* ZrAgGa2 [P4/mmm], at 1.5 GPa: HISS calculated band gap 0.00 eV
* K2AuBr2Cl2 [Cmmm], under biaxial strain of -1% in the (001) plane: HSE06 hybrid DFT calculated band gap 0.00 eV
* Ba2Bi3 [Immm]: LDA (VWN) calculated band gap 0.00 eV; vs measured: band gap 0 eV (a metal, no gap)
* NaPbNpBr6 [P-31c]: r2SCAN+rVV10 calculated band gap 1.85 eV
* PbZn4S5 [I4/mmm]: HSE06 hybrid DFT calculated band gap 0.00 eV
* Mo4Fe2Si5 [Ibam]: HSE06 hybrid DFT calculated band gap 0.00 eV
* CuCrS2 [P3m1]: HSE06 hybrid DFT calculated band gap 1.43 eV; vs measured: CuCrS2 (R3m): band gap 0.83 eV (nanostructure, UV-vis-NIR absorption)
* Ga3AsBi2 [P3m1], using the Ga3AsSb2 cell parameters: optPBE-vdW calculated band gap 0.00 eV